{"compound": "η-uranium(VI) oxide", "system": "(100) face, t_film = 10.4 Å", "method": "PBEsol", "surface electron affinity [eV]": 5.32}
{"compound": "triclinic VNbCa2O6", "space_group": "P-1", "method": "HSE06", "calculated least direct gap [eV]": 2.16}
{"compound": "orthorhombic NiFeY", "space_group": "Imma", "method": "r2SCAN", "elastic constant (C11) [GPa]": 168, "elastic constant (C12) [GPa]": 56.6, "elastic constant (C13) [GPa]": 94.0, "elastic constant (C22) [GPa]": 178, "elastic constant (C23) [GPa]": 55.3, "elastic constant (C33) [GPa]": 168}
{"compound": "monoclinic Zn2Pd3AgCa4", "space_group": "C2", "method": "HSE06", "density of states within about 0.2 eV of the Fermi level [states/eV per atom]": 0.377}
{"compound": "tetragonal CuTlSe", "space_group": "P4/nmm", "method": "HSE06", "electronic permittivity": 12.3, "refractive index": 3.50, "birefringence": 0.383, "reflectance below the gap": 0.309, "electronic polarisability [Å³ per formula unit]": 12.6}
{"compound": "Sr3CdBr8", "space_group": "C222", "method": "r2SCAN + SOC", "r2SCAN gap with the coupling [eV]": 4.12}
{"compound": "hexagonal Sr3Ba3Sb2N2", "space_group": "P6_3/mmc", "system": "Sb vacancy, site at 0 0 0, multiplicity 2, Wyckoff letter a", "method": "r2SCAN+rVV10 with HSE06 band edges", "remark": "further charges may be stable", "transition level above valence band (+2/+1) [eV]": 0.63, "transition level below conduction band (+2/+1) [eV]": 0.72, "transition level above valence band (+1/0) [eV]": 1.34, "transition level below conduction band (+1/0) [eV]": 0.01}
{"compound": "YScCu", "space_group": "I4mm", "method": "r2SCAN", "resistivity times mean free path, ρλ (in the basal plane) [10⁻¹⁶ Ω m²]": 16.56, "resistivity times mean free path, ρλ (along c) [10⁻¹⁶ Ω m²]": 21.32}
{"compound": "orthorhombic BeFe2O4 (beryllium ferrite)", "space_group": "Pnma", "method": "r2SCAN+U", "bulk modulus [GPa]": 205}
{"compound": "monoclinic Mo2As3", "space_group": "C2/m", "system": "(100) face, As termination above As and As", "method": "r2SCAN", "outer atoms move out from slab middle (As) [Å]": 0.12}
{"compound": "CaSiO3", "space_group": "P21/m", "method": "r2SCAN", "volume [Å³/atom]": 13.1, "measured": "CaSiO3 (P-1): volume = 13.23 Å³/atom (diffraction)"}
{"compound": "tetragonal Sn2YAl", "space_group": "I4/mmm", "method": "PBEsol", "lowest optical phonon at the zone centre (negative if imaginary) [cm⁻¹]": 86.93, "resistivity from phonons at 300 K (in the basal plane) [μΩ cm]": 13.66, "resistivity from phonons at 300 K (along c) [μΩ cm]": 19.84, "electron-phonon coupling constant λ": 0.432, "electrons' mean free path at 300 K [nm]": 9.864}
{"compound": "monoclinic UO2(H2AsO4)2·H2O", "space_group": "C2/c", "method": "r2SCAN+rVV10", "nearest neighbours (H–O) [Å]": 0.97, "nearest neighbours (As–O) [Å]": 1.68, "nearest neighbours (U–O) [Å]": 1.78}
{"compound": "monoclinic InAuS", "space_group": "P2_1/c", "system": "In vacancy, under the most favorable growth conditions for the defect", "method": "r2SCAN with HSE06 band edges", "formation energy with Fermi level at valence band top (charge +1) [eV]": 3.28, "formation energy with Fermi level at valence band top (charge 0) [eV]": 3.58, "formation energy with Fermi level at valence band top (charge -1) [eV]": 4.52}
{"compound": "monoclinic CrSbO4 (chromium antimonate)", "space_group": "P2_1/c", "method": "r2SCAN+U", "largest spin moment within a sphere [μB]": 2.43, "best other order less best altermagnet [meV per magnetic atom]": -1.4}
{"compound": "rhombohedral TaInMg2O6", "space_group": "R3", "system": "temperature: 600 K", "method": "r2SCAN", "cubic forces at classical thermal displacements percent of harmonic": 21, "four phonon percent of heat carrying phonons scattering": 8, "tunnelling percent of conductivity": 14}